Task: estimate the r2SCAN result for Sr2Y2Se5 in C2/m (no spin).
Answer: calculated band gap 2.06 eV

Task: estimate the MACE-MPA-0 (machine-learned potential) result for LuZn₂SbO₆ in C2/m, #12.
Answer: formation energy -2.10 eV per atom

Q: What does PBEsol give for TaYN₂O in Fmmm, #69?
A: The calculated band gap is 0.83 eV.
When TaYN2O (alloy, Pnma) is measured, the band gap is 2.1 eV (diffuse reflectance).

Task: estimate the r2SCAN result for crystalline Nb₃ZrN₄/a-HfO₂ (remark: a learned potential made the glass; this method failed its lab check).
Answer: effective work function 3.489 eV